Computed values

| Crystal | Space group | Case | Theory | Remark | Result | experiment |
|---|---|---|---|---|---|---|
| alpha-SnMnLi2S4 | - | - | r²SCAN | - | bulk modulus 39 GPa | - |
| spinel Sc2ZnO4 | - | Zn_Sc, at the defect's most favorable μ limit | r2SCAN with HSE06 band edges | further charges may be stable | formation energy with Fermi level at valence band top (charge +1) 2.23 eV; formation energy with Fermi level at valence band top (charge 0) 1.50 eV; formation energy with Fermi level at valence band top (charge -1) 2.71 eV | - |
| layered perovskite VSr2O4 | - | Cl_O (next to 1 V), 1-in-20 replacement | PBEsol | - | density of states within about 0.4 eV of the Fermi level 0.286 states/eV per atom; spin polarisation near the Fermi level 73.96 %; net spin moment of the cell 5.276 μB; largest spin moment on one atom 0.822 μB | - |
| LiAgO (lithium silver oxide) | F-43m, cubic | - | MACE-MPA-0+D3(BJ) (machine-learned potential) | - | lowest optical phonon at the zone centre (negative if imaginary) 144.2 cm⁻¹ | - |
| Sc2Se3 (scandium selenide) | C2/m, monoclinic | Sc_i, at the defect's most favorable μ limit | r2SCAN with HSE06 band edges | further charges may be stable | formation energy with Fermi level at valence band top (charge +3) -3.49 eV; formation energy with Fermi level at valence band top (charge +2) -2.20 eV; formation energy with Fermi level at valence band top (charge +1) -0.85 eV; formation energy with Fermi level at valence band top (charge 0) 0.54 eV | - |
| intermetallic IrSn | Cmcm, orthorhombic | - | r²SCAN | - | volume 19.5 Å³ per atom | IrSn (P63/mmc): volume 19.05 Å³/atom (diffraction) |
| intermetallic TaRh2Cu | P4/mmm, tetragonal | - | r²SCAN | - | interband ε2 (0.5 eV) 13; interband ε2 (0.75 eV) 15; interband ε2 (1 eV) 20; interband ε2 (1.25 eV) 22; interband ε2 (1.5 eV) 30; interband ε2 (2 eV) 35 | - |
| Ni2TeSe | Amm2 | - | r²SCAN | - | interband ε2 (0.5 eV) 90; interband ε2 (0.75 eV) 50; interband ε2 (1 eV) 36; interband ε2 (1.25 eV) 24; interband ε2 (1.5 eV) 17; interband ε2 (2 eV) 14 | - |
| orthorhombic CoTbO3 | - | calculated at 300 K | r2SCAN+U | - | median free path (heat carriers) 75 nm; median speed (heat carriers) 3.2 km/s; median lifetime (heat carriers) 21 ps | - |
| Ag2CrF7 (silver chromium fluoride) | C2/c, monoclinic | - | r2SCAN+U | - | mean Bader charge (Ag) 1.12 e; mean Bader charge (Cr) 2.29 e; mean Bader charge (F) -0.65 e | - |
| intermetallic AuAg | Fd-3m, cubic | - | TM | - | calculated band gap 0.00 eV | - |
| GdAg2Si2 | I4/mmm | - | r²SCAN | - | volume 18.6 Å³ per atom | - |
| InAl3Sb4 (indium aluminum antimonide) | P-43m, cubic | Va_Al | HSE06 | - | transition level above valence band (+3/+1) 0.12 eV; transition level below conduction band (+3/+1) 1.39 eV; transition level above valence band (+1/-1) 0.44 eV; transition level below conduction band (+1/-1) 1.06 eV; transition level above valence band (-1/-2) 0.73 eV; transition level below conduction band (-1/-2) 0.77 eV | - |
| tetragonal SrCrO3 | P4/mmm | - | HSE06 | - | calculated least direct gap 0.38 eV | - |
| Ag12Au3Ga | P4/mmm | - | r²SCAN | - | permittivity at 633 nm (ε1) -19; permittivity at 633 nm (ε2) 5.3 | - |
| amorphous Sb0.53Te0.28S0.19 | - | - | r2SCAN+rVV10 | a learned potential made the glass; its conductivities tend to be high | Cahill-Pohl minimum thermal conductivity at 300 K 0.26 W/(m K); Cahill-Pohl minimum thermal conductivity at high temperature 0.27 W/(m K); longitudinal speed of sound 2.34 km/s; transverse speed of sound 1.27 km/s | - |
| HfCuRbTe2S | Cmcm, orthorhombic | - | r2SCAN+rVV10 | - | nearest neighbours (Cu–S) 2.33 Å; nearest neighbours (Cu–Te) 2.57 Å; nearest neighbours (Hf–S) 2.65 Å; nearest neighbours (Rb–Te) 3.43 Å | - |
| TlAg2CoF8 (thallium silver cobalt fluoride) | P2/m, monoclinic | - | HSE06 | - | sizes of the largest moments within atomic spheres (Co) 3.12 μB; sizes of the largest moments within atomic spheres (F) 0.16 μB | - |
| largely disordered Ba3Nb on an a-HfSiO4 substrate, with 2 interfacial O atoms per nm² | - | - | r2SCAN with HSE06 band edges | a learned potential made the glass; doubtful | hole barrier 5.074 eV | - |
| Na3Mg2RhO6 | C2/m | - | r²SCAN | - | volume 10.6 Å³ per atom | - |
| RaCa2(CO3)2F2 | Cmcm | - | HSE06 | - | calculated least direct gap 6.90 eV; calculated band gap with spin-orbit coupling 6.83 eV; calculated least direct gap with spin-orbit coupling 6.90 eV | - |
| ThCr2Si2-type Rh2SrAs2 | - | +3.6% [001] uniaxial strain | PBEsol | - | volume 19.6 Å³ per atom | - |
| LiSr4AsTe2Se | P63/mmc | - | r2SCAN+rVV10 | - | volume 30.9 Å³ per atom | - |
| Li6KAsO6 | R-3m, rhombohedral | - | r2SCAN+rVV10 | - | calculated band gap 3.65 eV | - |